crystal  symmetry  case  observed  method  remark  result
CsCaAs  P4/nmm  -  -  r²SCAN+rVV10  -  energy above the convex hull 0.0 meV atom⁻¹; cohesive energy Ec 3.10 eV atom⁻¹; theoretical density 3.78 g/cm³
Ag2 Br2 Cl1 Cu1  #36  -  -  r²SCAN+rVV10  -  number of electrons in occupied 4d states per Ag atom 9.9; centre of gravity of the occupied Ag 4d states with respect to the top of the valence band -3.62 eV; number of electrons in occupied 3d states per Cu atom 9.8; centre of gravity of the occupied Cu 3d states with respect to the top of the valence band -1.14 eV; number of electrons in occupied 4p states per Br atom 5.5; centre of gravity of the occupied Br 4p states with respect to the top of the valence band -3.91 eV
Ge1 Ni12 Sn2 Zn9(0 0 1) surface  #47  -  -  r2SCAN  -  r²SCAN ΔE_ads(H) -0.60 eV; r²SCAN ΔE_ads(O) 0.33 eV; r²SCAN adsorption energy difference ΔE_H* − ΔE_O* -0.92 eV
Ag1 Ga4 Ir3 La2  #115  -  -  r2SCAN  -  electric field gradient Vzz at La 5.18 ×10²¹ V/m²; La quadrupolar asymmetry parameter ηQ 0.74; La quadrupolar coupling magnitude 25.8 MHz; highest zero-field quadrupole resonance frequency of the La nuclei 5.21 MHz; electric field gradient Vzz at Ag 10.4 ×10²¹ V/m²; Ag quadrupolar asymmetry parameter ηQ 0.00
Li₃VO₄·6H₂O  #146  hole carriers  -  HSE06 with spin–orbit coupling  The holes are so heavy that they may hop rather than move in bands, which the calculation assumes  S at carrier concentration 1e+18 cm⁻³ and T = 600 K 870 uV/K; S at carrier concentration 1e+19 cm⁻³ and T = 600 K 672 uV/K; S at carrier concentration 1e+20 cm⁻³ and T = 600 K 473 uV/K; S at carrier concentration 1e+21 cm⁻³ and T = 600 K 273 uV/K
As1 Ba1 In1  #156  -  -  r²SCAN+rVV10  -  electron effective mass for density of states calculations 1.2 m₀; effective DOS Nc (T = 300 K) 3.4e+19 per cm³; E_CB2 − E_CB1 0.52 eV; effective mass of a hole (m*h) 0.35 m₀; m*_DOS,h 1.3 m₀; effective DOS Nv (T = 300 K) 3.6e+19 per cm³
La3 Na1 S3 Si1  #214  -  -  r2SCAN  -  heat of formation -1.87 eV atom⁻¹
Cu1 Ga1 Mg1 Y1  #216  -  -  r2SCAN  -  cell volume per atom 19.0 Å3/atom
β-MgSO₄  -  -  MgSO4 (Cmcm): bulk modulus = 64.11 GPa (neutron powder diffraction to 6.4 GPa at room temperature); MgSO4 (orthorhombic): density = 2.93 g/cm³ (observed density)  r2SCAN  -  shear modulus 37.4 GPa; modulus of elasticity in tension 84.4 GPa; Poisson ratio (ν) 0.13; theoretical density 2.86 g/cm³; bulk modulus of elasticity 38.0 GPa; universal anisotropy 0.23
N2 Rb1 V1  #227  -  -  N12-SX  doubtful  hole conductivity effective mass (directional harmonic mean) 0.314 m₀
Au1 Pd3  #44  -  -  r2SCAN  -  reflectance at 450 nm 59 %; reflectance at 550 nm 62 %; reflectance at 633 nm 64 %; reflectance at 650 nm 64 %
BaBPO5  P3221  electrons  -  HSE06 with spin–orbit coupling  -  S at carrier concentration 1e+18 cm⁻³ and T = 600 K -490 uV/K; S at carrier concentration 1e+19 cm⁻³ and T = 600 K -295 uV/K; S at carrier concentration 1e+20 cm⁻³ and T = 600 K -122 uV/K
TaRuPtCu  F-43m  -  -  r2SCAN  -  interband imaginary permittivity ε″ at 3 eV 22; interband imaginary permittivity ε″ at 5 eV 8.7
Au1 C1 N1 Zr3  #164  -  -  r2SCAN  -  bulk modulus K 182 GPa
N2 Nb1 Ti1  #26  -  -  AM05  -  cell volume per atom 10.2 Å3/atom
B2 In3 O12 Ta3  #189  -  -  r2SCAN  -  Eg (r2SCAN, no SOC) 1.63 eV